DFT results

MACE-MPA-0 (machine-learned potential) run on V2PdCu [P4/mmm] (remark: without LO-TO splitting) finished: highest zone-center phonon frequency = 218 cm⁻¹
vdW-DF-C09 run on tetragonal CHN [I4mm], at 1.5 GPa (remark: without LO-TO splitting) finished: highest zone-center phonon frequency = 2804 cm⁻¹
PET-MAD-S 1.6 (machine-learned potential) run on Pt3CuAl2 [P3m1], +2.4% biaxial strain in the (0001) plane (remark: without LO-TO splitting) finished: highest zone-center phonon frequency = 407 cm⁻¹
r2SCAN+U run on Ca2MnRhO6 [P2_1/m] (remark: without LO-TO splitting) finished: highest zone-center phonon frequency = 638 cm⁻¹
r²SCAN run on Bi2(SO4)3 [C2/c] (remark: without LO-TO splitting) finished: highest zone-center phonon frequency = 1200 cm⁻¹
MACE-MPA-0 (machine-learned potential) run on La2In2Ge [Cmcm] (remark: without LO-TO splitting) finished: highest zone-center phonon frequency = 182 cm⁻¹
PBEsol run on ordered Mg0.25Cd0.75S0.5Se0.5 [R3m], -1% biaxial strain in the (0001) plane (remark: without LO-TO splitting) finished: highest zone-center phonon frequency = 305 cm⁻¹
GFN1-xTB (tight binding) run on ordered W0.5Mo0.5S1.75Se0.25 [P3m1] (remark: doubtful: it relaxed to a cell whose proportions differ from the given one's by over 8%; without LO-TO splitting) finished: highest zone-center phonon frequency = 444 cm⁻¹
r²SCAN run on YCoAl2 [Cmcm], +0.5% uniaxial strain along [100] (remark: without LO-TO splitting) finished: highest zone-center phonon frequency = 358 cm⁻¹
r²SCAN run on SrLa2ZrO6 [R-3] (remark: without LO-TO splitting) finished: highest zone-center phonon frequency = 653 cm⁻¹
PET-OMat-S (machine-learned potential) run on Zr4CoSe8 [C2/m] (remark: without LO-TO splitting) finished: highest zone-center phonon frequency = 256 cm⁻¹
HISS run on MgScPdSn [F-43m] (remark: without LO-TO splitting) finished: highest zone-center phonon frequency = 236 cm⁻¹
HSE06 run on CaMo2O7 [P21] (remark: without LO-TO splitting) finished: highest zone-center phonon frequency = 1041 cm⁻¹
HISS run on TaTi2InB [P4/mmm] (remark: without LO-TO splitting) finished: highest zone-center phonon frequency = 751 cm⁻¹
r²SCAN run on rhombohedral β-CuSCN (remark: without LO-TO splitting) finished: highest zone-center phonon frequency = 2198 cm⁻¹ [measured: highest zone-centre phonon 2173 cm⁻¹ (3-layer polytype, powder, Raman)]
HSE06 run on TiNiIrSn [I-4m2], on the lattice of TiIrRhSn (remark: doubtful: differences from other cells or methods may come from unequal k-meshes, smearings or other settings; without LO-TO splitting) finished: highest zone-center phonon frequency = 261 cm⁻¹
optB88-vdW run on Cu3Au-type NbIr3, +3% uniaxial strain along [111] (remark: without LO-TO splitting) finished: highest zone-center phonon frequency = 175 cm⁻¹
PBEsol run on Th2N2Se [P-3m1], -1% uniaxial strain along [1-100] (remark: without LO-TO splitting) finished: highest zone-center phonon frequency = 482 cm⁻¹
r2SCAN+rVV10 run on CaCu2F12 [P-4m2] (remark: has imaginary modes; without LO-TO splitting) finished: highest zone-center phonon frequency = 674 cm⁻¹
PBEsol run on HfAuGa [F-43m] (remark: without LO-TO splitting) finished: highest zone-center phonon frequency = 176 cm⁻¹
r2SCAN+rVV10 run on Li2In2GeSe6 [Cc] (remark: without LO-TO splitting) finished: highest zone-center phonon frequency = 324 cm⁻¹
MACE-MPA-0 (machine-learned potential) run on Sr2HfS4 [I4/mmm] (remark: without LO-TO splitting) finished: highest zone-center phonon frequency = 384 cm⁻¹
r²SCAN run on ZrPo [P63/mmc], +1.5% uniaxial strain along [1-100], other dimensions held (remark: without LO-TO splitting) finished: highest zone-center phonon frequency = 162 cm⁻¹
LDA run on LaCuAl2Ga [I4mm] (remark: without LO-TO splitting) finished: highest zone-center phonon frequency = 303 cm⁻¹
r²SCAN run on NbCoP [Pnma] (remark: without LO-TO splitting) finished: highest zone-center phonon frequency = 415 cm⁻¹
HSEsol run on ordered AlSb0.75As0.25 [R-3m] (remark: without LO-TO splitting) finished: highest zone-center phonon frequency = 290 cm⁻¹
r2SCAN+U+rVV10 run on CsCrCl3 [C2/c] (remark: without LO-TO splitting) finished: highest zone-center phonon frequency = 318 cm⁻¹
PET-OMAD-S (machine-learned potential) run on Ti4Si3Ge [P2/m] (remark: without LO-TO splitting) finished: highest zone-center phonon frequency = 376 cm⁻¹
PBEsol run on CsLaS2 [R-3m] (remark: without LO-TO splitting) finished: highest zone-center phonon frequency = 239 cm⁻¹
r²SCAN run on HgAsO3 [P-31m] (remark: without LO-TO splitting) finished: highest zone-center phonon frequency = 744 cm⁻¹
PET-OMat-S (machine-learned potential) run on LiIrSn2 [Cmcm] (remark: doubtful: it relaxed to a cell whose proportions differ from the given one's by over 8%; without LO-TO splitting) finished: highest zone-center phonon frequency = 225 cm⁻¹
PET-OMat-S (machine-learned potential) run on CoPt [R-3m] (remark: without LO-TO splitting) finished: highest zone-center phonon frequency = 271 cm⁻¹